spinel Ti2LiO4 by PBEsol+DMFT at 600 K, paramagnetic => m*/m_band (DMFT) 1.5, electronic specific heat coefficient γ per formula unit from dynamical mean-field theory 13.1 mJ/(mol K²), largest single-axis instantaneous local moment from dynamical mean-field theory 1.25 μB, largest long-lived local moment along one axis in paramagnetic DMFT 0.2 μB, charge gap of the paramagnetic DMFT solution 0.0 eV; vs experiment: Sommerfeld coefficient = 19.18 mJ/(mol K²) (from 8 to 20 K, from the heat capacity, on a polycrystal)